Calculated properties

We ran r²SCAN on monoclinic Y<sub>8</sub>IrPd<sub>2</sub> [C2/m] and found that its plasma frequency ω<sub>p</sub> is 2.29 eV, its rms band velocity at the Fermi level is 2.44 ×10⁵ m/s, its resistivity–mean free path product (ρλ) is 24.2 ×10⁻¹⁶ Ω m², its minimum plasma frequency is 1.87 eV, its highest plasma frequency ω<sub>p</sub> in any direction is 2.73 eV and its resistivity–mean free path product along the best axis is 17.3 ×10⁻¹⁶ Ω m².
When triclinic C<sub>16</sub>H<sub>28</sub>CoN<sub>2</sub>O<sub>8</sub> [P-1] is calculated with r²SCAN+rVV10, the ΔE<sub>f</sub> is -0.36 eV atom⁻¹.
When the K<sub>Ba</sub> defect in rhombohedral Ba<sub>3</sub>SrZn<sub>2</sub>W<sub>2</sub>O<sub>12</sub> [R3m] (site 3a at 0 0 0.25) is calculated with r²SCAN with HSE06 band edges, the trap level E<sub>t</sub> − E<sub>v</sub> (0/-) is 0.75 eV and the trap depth E<sub>c</sub> − E<sub>t</sub> (0/-) is 3.74 eV.
When monoclinic HfMoSb<sub>4</sub> [Cm] is calculated with r²SCAN, the Hf 5d partial density of states at the Fermi level per eV per Hf atom is 0.11, the Mo 4d partial density of states at the Fermi level per eV per Mo atom is 0.13, the Sb 5s partial density of states at the Fermi level per eV per Sb atom is 0.004 and the Sb 5p partial density of states at the Fermi level per eV per Sb atom is 0.038.
When monoclinic CsK<sub>2</sub>ScF<sub>6</sub> [P2<sub>1</sub>/c] is calculated with r²SCAN, the valence-band hole effective mass at an angle of 2° to the reciprocal axis c* is 10 m0 and the hole effective mass along [010] is 40 m0.
Experimentally, GaAsO4 (P3121) has a C33 of 103.5 GPa (single crystal, Brillouin spectroscopy), a C44 of 30.7 GPa (single crystal, Brillouin spectroscopy) and a C66 of 19.1 GPa (by Brillouin spectroscopy, on a single crystal). When alpha-quartz-type gallium arsenate is calculated with rVV10, the elastic constant C<sub>33</sub> is 96.5 GPa, the elastic constant C<sub>44</sub> is 23.4 GPa and the elastic constant C<sub>66</sub> is 14.8 GPa.
When CoO (Fm-3m) is measured, the density is 6.44 g/cm³ (single crystal, 298 K). We ran r²SCAN+U on zinc-blende CoO [F-43m] and found that its E<sub>hull</sub> is 0.0 meV atom⁻¹ and its density is 5.25 g/cc.
We ran r²SCAN with HSE06 band edges on the H<sub>i</sub> defect in tetragonal LaBiCu<sub>2</sub>O<sub>2</sub>Se<sub>2</sub> [P4mm] and found that its trap level E<sub>t</sub> − E<sub>v</sub> (+/0) is 1.01 eV and its trap depth E<sub>c</sub> − E<sub>t</sub> (+/0) is 0.00 eV.
When orthorhombic PtAl<sub>3</sub> [Cmcm] is calculated with r²SCAN, the average QTAIM charge of Pt is -4.45 e and the average QTAIM charge of Al is 1.48 e.
When cubic HfZrMoCu [F-43m] is calculated with r²SCAN, the average Bader volume of Hf is 15.4 Å³, the average Bader volume of Zr is 14.8 Å³, the average Bader volume of Mo is 23.4 Å³ and the average Bader volume of Cu is 17.1 Å³.
We ran HSE on ZrMo2O8 [P-31c] and found that its high-frequency dielectric constant is 3.68, its refractive index is 1.92, its n<sub>max</sub> − n<sub>min</sub> is 0.117, its electronic zero-frequency reflectivity R(0) is 0.099 and its α<sub>el</sub> is 19.0 Å³ per formula unit.
When monoclinic K<sub>2</sub>SnTe<sub>2</sub>S [C2/m] is calculated with r²SCAN+rVV10, the DOS-weighted average of E − E<sub>VBM</sub> over occupied Te 5s states is -10.36 eV, the number of electrons in occupied 5p states per Te atom is 4.6, the DOS-weighted average of E − E<sub>VBM</sub> over occupied Te 5p states is -1.68 eV, the number of electrons in occupied 3p states per S atom is 5.0 and the DOS-weighted average of E − E<sub>VBM</sub> over occupied S 3p states is -1.86 eV.
When the H<sub>i</sub> defect in monoclinic Zr<sub>5</sub>Ti<sub>7</sub>O<sub>24</sub> [Pc] is calculated with r²SCAN with HSE06 band edges (remark: further charges may be stable), the trap level E<sub>t</sub> − E<sub>v</sub> (+/-) is 4.03 eV and the trap depth E<sub>c</sub> − E<sub>t</sub> (+/-) is 0.81 eV.
We ran r²SCAN on hexagonal Hf<sub>3</sub>RhPd<sub>2</sub>Al<sub>3</sub> [P-62m] and found that its CIELAB lightness L* is 76, its color coordinate a* is 0.00, its b* is 8 and its chroma C* is 8.
When cubic Ca<sub>6</sub>Sn<sub>2</sub>NH [Fm-3m] is calculated with r²SCAN, the lattice vibrational free energy at 50 K is 43 meV atom⁻¹, the lattice vibrational free energy at 100 K is 40 meV atom⁻¹, the lattice vibrational free energy at 200 K is 22 meV atom⁻¹, the lattice vibrational free energy at 298 K is -5 meV atom⁻¹, the lattice vibrational free energy at 600 K is -128 meV atom⁻¹ and the lattice vibrational free energy at 1000 K is -349 meV atom⁻¹.
In the lab, Mn2N (orthorhombic, Pbcn) shows an ordered moment of 1.6 μB (for Mn, 120 K). We ran optPBE-vdW on orthorhombic dimanganese nitride [Pbcn] (spins alternating (100) planes) and found that its DOS near E<sub>F</sub> (about ±0.4 eV) is 1.413 states/eV per atom, its highest spin magnetic moment among all atomic sites is 0.000 μB and its ΔE vs. FM start is 103.0 meV per Mn atom.
We ran r²SCAN on hexagonal UOs<sub>3</sub>B<sub>2</sub> [P6/mmm] and found that its electronic density of states N(E<sub>F</sub>) with SO coupling is 0.45 per eV per atom.
When a hexagonal YSi<sub>2</sub>(10-10)/orthorhombic MgB<sub>7</sub>(010) junction is calculated with r²SCAN+rVV10, the shortest film–substrate distance is 2.05 Å and the interface dipole potential step ΔV is 1.02 eV.
When LuCu2O4 [C2/c] is calculated with r²SCAN, the elastic constant C<sub>11</sub> is 260 GPa, the elastic constant C<sub>12</sub> is 119 GPa, the elastic constant C<sub>13</sub> is 134 GPa, the elastic constant C<sub>22</sub> is 411 GPa, the elastic constant C<sub>23</sub> is 126 GPa and the elastic constant C<sub>33</sub> is 250 GPa.
We ran r²SCAN with HSE06 band edges on the V<sub>Ag</sub> defect in tetragonal CaAg<sub>2</sub>O<sub>4</sub> [I4<sub>1</sub>/a] and found that its trap level E<sub>t</sub> − E<sub>v</sub> (3+/2+) is 0.41 eV, its trap depth E<sub>c</sub> − E<sub>t</sub> (3+/2+) is 2.07 eV, its trap level E<sub>t</sub> − E<sub>v</sub> (2+/+) is 1.19 eV, its trap depth E<sub>c</sub> − E<sub>t</sub> (2+/+) is 1.30 eV, its trap level E<sub>t</sub> − E<sub>v</sub> (+/0) is 1.76 eV and its trap depth E<sub>c</sub> − E<sub>t</sub> (+/0) is 0.72 eV.
We ran HSE on triclinic C<sub>9</sub>H<sub>9</sub>Br<sub>3</sub> [P-1] and found that its calculated E<sub>g</sub>^dir is 4.37 eV and its calculated band gap with SOC is 4.26 eV.
We ran r²SCAN+rVV10 on hexagonal SrCu<sub>2</sub>Ga<sub>3</sub> [P6/mmm] and found that its magnetization M is 0.00 μB per atom.
We ran r²SCAN+rVV10 on monoclinic Y<sub>4</sub>AlAt<sub>5</sub> [C2/m] and found that its ΔE<sub>f</sub> is -1.00 eV atom⁻¹.
When rhombohedral NH<sub>4</sub>NaS [R-3m] is calculated with r²SCAN+rVV10, the ΔE<sub>f</sub> is -0.55 eV atom⁻¹.